{"compound": "Sr3Bi2V3O14", "space_group": "P-1", "method": "r2SCAN", "elastic constant (C45) [GPa]": 3.8, "elastic constant (C46) [GPa]": -11.1, "elastic constant (C56) [GPa]": 3.3}
{"compound": "PtMgSbO6", "space_group": "P-31c, trigonal", "method": "r2SCAN", "nearest neighbours (Pt–O) [Å]": 1.98, "nearest neighbours (Sb–O) [Å]": 1.99, "nearest neighbours (Mg–O) [Å]": 2.13}
{"compound": "LiI (100) (Fm-3m)/RbLaSe2 (10-11) (R-3m) interface", "method": "r2SCAN+rVV10", "work of separation [J/m²]": 0.40, "shortest distance across [Å]": 2.43, "interface dipole [eV]": 0.44}
{"compound": "NiK4P2S8", "space_group": "P-1, triclinic", "method": "EV93", "remark": "doubtful", "mean electron mass [electron masses]": 4.84}
{"compound": "Co8NbHf2Sc", "space_group": "R3m, rhombohedral", "method": "r2SCAN", "nearest neighbours (Co–Co) [Å]": 2.41, "nearest neighbours (Hf–Co) [Å]": 2.80, "nearest neighbours (Nb–Co) [Å]": 2.82, "nearest neighbours (Sc–Co) [Å]": 2.84}
{"compound": "Nb7Sb8Te6", "space_group": "Im-3m, cubic", "system": "double counting: fixed, bands: pbesol, kelvin: 600", "method": "PBEsol+DMFT at 600 K with a fixed double counting", "magnetic ions' share of the states at the poorer edge of the gap by DMFT, taken as 0 if there is no gap or a wide band sets it [%]": 0.00}
{"compound": "Sb2Ga2P3As", "space_group": "P3m1, trigonal", "method": "r2SCAN", "volume [Å³ per atom]": 26.5}
{"compound": "NaFr2SbF6", "space_group": "Fm-3m, cubic", "method": "r2SCAN shifted to the HSE06 gap + spin-orbit coupling", "onset of direct absorption at 10 per μm [eV]": 5.51, "direct absorption at 589 nm [per μm]": 0.00, "efficiency of an ideal solar cell 0.5 μm thick by direct absorption [%]": 0.0}
{"compound": "Ca3C3Cl2", "space_group": "Cmcm, orthorhombic", "method": "r2SCAN", "energy above hull [meV/atom]": 0.0, "cohesive energy [eV/atom]": 5.21, "density [g/cm³]": 2.55}
{"compound": "P21 Te2O5(10-1) on P63/mmc BaAgSb(0001), fit 2", "method": "r2SCAN+rVV10 with HSE06 band edges", "valence offset (film less substrate) [eV]": -3.35, "conduction offset (film less substrate) [eV]": -0.375}
{"compound": "cubic perovskite HgRbF3", "space_group": "Pm-3m, cubic", "method": "r2SCAN", "mean electron mass [electron masses]": 0.37}
{"compound": "NbRb2S3", "space_group": "P-1, triclinic", "method": "r2SCAN+rVV10 shifted to the HSE06 gap", "calculated onset above band gap [eV]": 0.20, "onset of direct absorption at 10 per μm [eV]": 3.68, "direct absorption at 589 nm [per μm]": 0.00, "efficiency of an ideal solar cell 0.5 μm thick by direct absorption [%]": 15.1}
{"compound": "gamma-FeO(OH)", "space_group": "Cmc21", "method": "r2SCAN+U+rVV10 shifted to the HSE06 gap", "refractive index at 589 nm (along a)": 2.07, "refractive index at 589 nm (along b)": 1.99, "refractive index at 589 nm (along c)": 2.33, "experimental value": "refractive index = 2.51 (lepidocrocite, γ, at 589 nm, greatest principal value), refractive index = 1.94 (lepidocrocite, γ, at 589 nm, least principal value)"}
{"compound": "Ge2N2O", "space_group": "Imm2, orthorhombic", "system": "-0.8% biaxial strain in the (001) plane", "method": "r2SCAN", "volume [Å³ per atom]": 13.7, "experimental value": "unstrained Ge2N2O (Cmc21): volume = 13.68 Å³/atom (diffraction)"}
{"compound": "SnAg2SeS2", "space_group": "Cmc2_1, orthorhombic", "system": "hole-type charge carriers", "method": "HSE06 + spin-orbit coupling", "Seebeck coefficient at 600 K (doping 1e+18 per cm³) [μV/K]": 685, "Seebeck coefficient at 600 K (doping 1e+19 per cm³) [μV/K]": 487, "Seebeck coefficient at 600 K (doping 1e+20 per cm³) [μV/K]": 293, "Seebeck coefficient at 600 K (doping 1e+21 per cm³) [μV/K]": 124}
{"compound": "V2Ba2O7", "space_group": "P-1, triclinic", "method": "r2SCAN", "highest phonon frequency [cm-1]": 954, "highest longitudinal phonon frequency at gamma [cm-1]": 954, "mean phonon frequency [cm-1]": 357, "Debye temperature of the mean phonon frequency [K]": 685, "widest phonon gap [cm-1]": 158, "zero point energy [meV/atom]": 66.4}
{"compound": "Mo3YLiO8", "space_group": "P3m1, trigonal", "method": "r2SCAN+U and HSE06", "largest longitudinal e [C/m²]": 0.23, "largest longitudinal d [pC/N]": 2.8, "largest shear d [pC/N]": 5.9, "size of hydrostatic d [pC/N]": 0.9, "largest longitudinal g [mV m/N]": 17.1, "largest thickness coupling k2 [%]": 0.3}
{"compound": "Y2MgSiSe6", "space_group": "R-3, rhombohedral", "method": "r2SCAN", "mean electron mass [electron masses]": 0.34}
{"compound": "TiSi2 (010) (Cmcm)/FeNi (001) (P4/mmm) interface", "method": "r2SCAN+rVV10", "work of separation [J/m²]": 5.21, "shortest distance across [Å]": 2.41, "contact potential [eV]": -0.575}
{"compound": "Tm6TeO12", "space_group": "R-3, rhombohedral", "method": "r2SCAN shifted to the HSE06 gap", "remark": "4f levels left out", "onset of direct absorption at 1 per μm [eV]": 4.89, "calculated onset above band gap [eV]": 0.17, "onset of direct absorption at 10 per μm [eV]": 6.14, "direct absorption at 589 nm [per μm]": 0.00, "efficiency of an ideal solar cell 0.5 μm thick by direct absorption [%]": 0.0}
{"compound": "La2AgZn2", "space_group": "P4/mbm", "method": "r2SCAN", "volume [Å³ per atom]": 24.4}
{"compound": "GeSe2O6", "space_group": "P2_1/c, monoclinic", "system": "-0.5% biaxial strain in the (100) plane", "method": "LDA", "calculated band gap [eV]": 3.99, "experimental value": "unstrained GeSe2O6 (P21/c): band gap = 5.27 eV (powder, optical diffuse reflectance)"}
{"compound": "Mg2GeO4", "space_group": "I4_1/amd, tetragonal", "system": "Ti_Mg, 1 in 8", "method": "MS-B86bl", "remark": "doubtful: the moment doesn't fit the electron count, so bands are partly filled on this k-mesh", "reflectance at 589 nm [%]": 6.021, "refractive index at 589 nm": 1.608, "extinction coefficient at 589 nm": 0.206, "refractive index at 193 nm": 2.104, "extinction coefficient at 193 nm": 0.481}
{"compound": "InAuAg6", "space_group": "P4/mmm, tetragonal", "method": "r2SCAN", "permittivity at 633 nm (ε1)": -21, "permittivity at 633 nm (ε2)": 6.5}